Within r²SCAN, zircon-type TbCrO4 is found to have a formation energy relative to the convex hull of 0.0 meV atom⁻¹, a density of states at the Fermi level of 0.26 per eV per atom, an unrenormalized Sommerfeld coefficient γ_0 of 3.66 mJ/(mol K²), a calculated density of 5.74 g/cm³ and a net moment of the non-4f electrons of 1 μB per formula unit. Within r²SCAN, HfV6Ge6 in P6/mmm is found to have a formation energy relative to the convex hull of 0.0 meV atom⁻¹, a crystal binding energy relative to isolated atoms of 4.89 eV per atom, a density of states at the Fermi level of 0.41 per eV per atom, an unrenormalized Sommerfeld coefficient γ_0 of 12.5 mJ/(mol K²), a calculated density of 7.92 g/cm³ and an E_form (SOC) of -0.456 eV per atom. Fe72Nb16B12 metallic glass (at.%) was studied in r²SCAN (remark: a learned potential made the glass), where its vibrational entropy at 300 K equals 3.31 k_B per atom and its zero-point energy equals 42.7 meV atom⁻¹. PdPt3S4 in Fmmm was studied in PBEsol, where its average linear thermal expansion coefficient at 300 K equals 3.434 ppm/°C, its mean Gruneisen parameter ⟨γ⟩ (300 K) equals 0.677, its C_p(300 K) equals 173.36 J/(mol K) and its third-law entropy at 298.15 K equals 225.12 J/(mol K). CuCd2GaS4 in Cm was studied in r²SCAN, where its molar heat capacity at constant volume at 50 K equals 63.2 J/(mol K), its molar heat capacity at constant volume at 100 K equals 115.2 J/(mol K), its molar heat capacity at constant volume at 200 K equals 166.4 J/(mol K), its molar heat capacity at constant volume at 298 K equals 183.2 J/(mol K), its molar heat capacity at constant volume at 600 K equals 195.2 J/(mol K) and its molar heat capacity at constant volume at 1000 K equals 197.6 J/(mol K). Within PBEsol+DMFT, NbS2 in P42/mnm is found to have an electronic specific-heat coefficient γ of 4.677 mJ/(mol K²). Measurements on NbS2 (phase not stated) find a Sommerfeld coefficient of 10.71 mJ/(mol K²). NaPd4P2 in Cmmm was studied in r²SCAN, where its formation energy relative to the convex hull equals 0.0 meV atom⁻¹, its crystal binding energy relative to isolated atoms equals 4.01 eV per atom, its density of states at the Fermi level equals 0.34 per eV per atom, its unrenormalized Sommerfeld coefficient γ_0 equals 5.60 mJ/(mol K²) and its calculated density equals 7.72 g/cm³. BaSr2 in R-3m was studied in r²SCAN, where its formation energy relative to the convex hull equals 0.0 meV atom⁻¹, its crystal binding energy relative to isolated atoms equals 1.89 eV per atom, its density of states at the Fermi level equals 0.78 per eV per atom, its unrenormalized Sommerfeld coefficient γ_0 equals 5.49 mJ/(mol K²) and its calculated density equals 2.89 g/cm³. CuSn2Sb3 in Cc was studied in r2SCAN, harmonic, at constant volume, where its r2SCAN harmonic phonon heat capacity at 298 K equals 144.6 J/(mol K). CaLa4Al2 in R-3m was studied in r²SCAN, where its formation energy relative to the convex hull equals 67 meV atom⁻¹, its crystal binding energy relative to isolated atoms equals 3.79 eV per atom, its density of states at the Fermi level equals 0.73 per eV per atom, its unrenormalized Sommerfeld coefficient γ_0 equals 12.11 mJ/(mol K²) and its calculated density equals 4.85 g/cm³. Within r²SCAN, Hf2ZrNi4Ge4 in Immm is found to have a formation energy relative to the convex hull of 0.0 meV atom⁻¹, a crystal binding energy relative to isolated atoms of 5.50 eV per atom, a density of states at the Fermi level of 0.27 per eV per atom, an unrenormalized Sommerfeld coefficient γ_0 of 6.9 mJ/(mol K²), a calculated density of 9.95 g/cm³ and an E_form (SOC) of -0.724 eV per atom. KNi2Se2 in I4/mmm was studied in PBEsol+DMFT, where its electronic specific-heat coefficient γ equals 19.450 mJ/(mol K²). Measurements on KNi2Se2 (I4/mmm) find a Sommerfeld coefficient of 44 mJ/(mol K²) (with a mass enhanced only at low temperatures, from 2 to 10 K, by heat capacity, on a powder).